r2SCAN+rVV10 and r2SCAN run on RbSmS2 in R-3m finished: electron Frohlich coupling = 2.04, electron polaron binding = 71 meV, electron polaron mass = 0.84 m_e, hole Frohlich coupling = 2.46, hole polaron binding = 86 meV, hole polaron mass = 1.4 m_e
r²SCAN run on FeNi14Zn in Amm2 finished: site moments (Fe) = 3.07 μB, site moments (Zn) = -0.04 μB
r²SCAN run on CaMg(SO4)2 in P-3m1 finished: energy above hull = 35 meV/atom, cohesive energy = 4.92 eV/atom, density = 2.87 g/cm³
r²SCAN run on Y4Pt9Al24 in P-1 finished: plasma frequency = 3.26 eV, rms Fermi velocity = 6.16 ×10⁵ m/s, resistivity times mean free path = 30.2 ×10⁻¹⁶ Ω m², lowest plasma frequency = 2.02 eV, highest plasma frequency = 3.78 eV, resistivity times mean free path along best axis = 23.4 ×10⁻¹⁶ Ω m²
r²SCAN run on Zr2Ni9Ga in P4/mmm finished: electrons per atom (filled shells, Ga 4p) = 2.6, band centre from the Fermi level (filled shells, Ga 4p) = -4.29 eV
PBEsol run on ordered Ga0.75Al0.25N in R3m, uniaxial strain ε = -1.6% along [11-20] (remark: without LO-TO splitting) finished: highest zone-center phonon frequency = 768 cm-1
r2SCAN+U run on CaNi2(AsO4)2 in R-3 finished: electron density of states mass = 0.40 m_e, effective density of conduction states at 300 K = 6.4e+18 per cm³, distance to the next conduction band of its spin = 0.54 eV, hole mass = 8.4 m_e, hole density of states mass = 9.5 m_e, effective density of valence states at 300 K = 7.3e+20 per cm³
r²SCAN run on C_Si at the TiSi(101)/Si(001) interface, 1.69×10¹⁴/cm² (remark: another sort of site lies lower; a lone dopant may differ; an idealized interface; this method failed its lab check) finished: energy relative to the main interface site (in place of Si, in the interior of Si) = 0.17 eV, energy relative to the main interface site (in place of Si, in the seventh atomic layer of Si) = 0.13 eV, energy relative to the main interface site (in place of Si, in the third atomic layer of Si) = 0.09 eV, energy relative to the main interface site (in place of Si, in the second atomic layer of Si) = 0.00 eV, energy relative to the main interface site (in place of Si, in the first atomic layer of Si) = 0.89 eV, energy relative to the main interface site (in place of Si, in the first atomic layer of TiSi) = 0.26 eV
r2SCAN+U run on InCr2F6 in C2 finished: electron density of states mass = 8.5 m_e, effective density of conduction states at 300 K = 6.2e+20 per cm³, distance to the next conduction band of its spin = 0.07 eV, hole density of states mass = 29 m_e, effective density of valence states at 300 K = 3.9e+21 per cm³, distance to the next valence band of its spin = 0.91 eV
HSE06 run on SrThBr6 in Pmma, selenium on the bromine site (SeBr), Wyckoff position 4i (0.07, 0, 0.86) finished: transition level above valence band (+3/+1) = 0.06 eV, transition level below conduction band (+3/+1) = 3.75 eV, transition level above valence band (+1/0) = 1.41 eV, transition level below conduction band (+1/0) = 2.41 eV, transition level above valence band (0/-1) = 1.58 eV, transition level below conduction band (0/-1) = 2.23 eV
r²SCAN run on KRbCdZn2Se4 in Cm finished: mean distance from the Cd site to its 10 nearest neighbours = 3.161 Å
PBEsol run on stannite CZTSe, (110) biaxial strain, ε = -1% finished: energy relative to the unstrained cell = 1.573 meV/atom, mean in-plane stress, positive in tension = -1.117 GPa
r2SCAN with HSE06's shift run on melt-quenched amorphous (In0.59Ga0.22Al0.19)2O3 (remark: a learned potential made the glass) finished: refractive index at 633 nm = 1.980
PBEsol+DMFT run on PbTiS2Se2 in P3m1, on the lattice of SnTiS2Se2 finished: largest lasting moment of a d shell in the paramagnet = 0.068 μB, largest instantaneous moment of a d shell = 1.438 μB, mass enhancement of the quasiparticles = 1.007
r2SCAN+U+rVV10 shifted to the HSE06 gap run on Sr2PbMnCl8 in P2/m finished: refractive index at 589 nm (at 41° from a) = 1.78, refractive index at 589 nm (at 41° from c) = 1.82, refractive index at 589 nm (along b) = 1.86
r²SCAN run on U2W in I4/mmm finished: density of states within about 0.2 eV of the Fermi level = 2.111 states/eV per atom, mean Fermi velocity = 2.352 10⁵ m/s
r²SCAN run on tetragonal zirconium oxide finished: highest vibration at Γ, without the longitudinal shift = 647 cm⁻¹, strongest Raman line between 120 and 400 cm⁻¹ = 300 cm⁻¹, scattering efficiency of the strongest Raman line between 120 and 400 cm⁻¹ = 388.2 10⁻⁹ per cm and steradian, share of the strongest Raman line between 120 and 400 cm⁻¹ in the spectrum's area = 52 %, scattering efficiency of all the Raman lines between 120 and 400 cm⁻¹, longitudinal ones aside = 504.6 10⁻⁹ per cm and steradian; vs expt.: highest zone-centre phonon 648 cm⁻¹ (tetragonal, powder, Raman spectroscopy)
r2SCAN + spin-orbit coupling run on Sr3Ta2O8 in R-3m, electron transport finished: Seebeck coefficient at 600 K (doping 1e+18 per cm³) = -479 μV/K, Seebeck coefficient at 600 K (doping 1e+19 per cm³) = -284 μV/K, Seebeck coefficient at 600 K (doping 1e+20 per cm³) = -114 μV/K
phonons alone in r2SCAN, at 300 K run on Sr4NiCu3 in P-6m2, spin-orbit: if heavy finished: phonon-limited resistivity at 300 K in r2SCAN, with any correction for spin-orbit coupling = 15.07 μΩ cm, mean free path of electrons at 300 K in r2SCAN, with any correction for spin-orbit coupling = 15.5 nm
r²SCAN run on MgIn3Sn3 in R-3, Sn-119 Mossbauer data finished: isomer shift against CaSnO3 or SnO2 (Sn) = 2.81 mm/s, quadrupole splitting (Sn) = 0.35 mm/s, field gradient Vzz (Sn) = -3.87 ×10²¹ V/m², field gradient's asymmetry (Sn) = 0.71
MS2 run on Y6AsP4Bi in C2/m finished: density of states within about 0.4 eV of the Fermi level = 0.126 states/eV per atom
r²SCAN run on ZrPtAu in I4mm finished: wavelength (dip in reflectance) = 670 nm, reflectance (dip in reflectance) = 40 %
r2SCAN+rVV10 with HSE06 band edges run on antifluorite K2Te (110)/tetragonal BaO2 (001) interface finished: valence offset (film less substrate) = 1.15 eV, conduction offset (film less substrate) = 0.07 eV
r2SCAN+rVV10 run on AgNb3VS8 in R3m finished: site moments (V) = 1.02 μB
r²SCAN run on SrSeF in Immm finished: field gradient Vzz (F) = 1.93 ×10²¹ V/m², field gradient's asymmetry (F) = 0.99
r²SCAN run on Sr2CaRhO6 in Fm-3m finished: field gradient Vzz (Sr) = 0.171 ×10²¹ V/m², field gradient's asymmetry (Sr) = 0.00, quadrupole coupling size (Sr) = 1.26 MHz, highest NQR line (Sr) = 0.210 MHz, field gradient Vzz (Ca) = -0.009 ×10²¹ V/m², field gradient's asymmetry (Ca) = 0.00
rev-vdW-DF2 run on LiBa2Zn in R3m finished: net magnetic moment = 0.00 μB/atom
r2SCAN+U run on monoclinic neodymium dititanate in P2_1 finished: density = 6.03 g/cm³, energy above competing phases = -31 meV/atom; vs expt.: Nd2Ti2O7 (P21/m): density 5850 kg/m³
r²SCAN run on Ti3Cu5Al2 in P4/mmm finished: volume = 13.7 Å³/atom
r²SCAN run on MnFe6Si in Cmmm, neutral missing manganese atom (VMn), Mn-rich limit finished: formation energy = 1.43 eV
TM run on CsLiSeO4(110) surface in F-43m, 14.4 Å thick film (remark: doubtful: it includes the strain energy of another functional's geometry) finished: surface energy = 0.34 J/m2
HSE06 run on AgPdNpO6 in C2/c finished: calculated least direct gap = 1.38 eV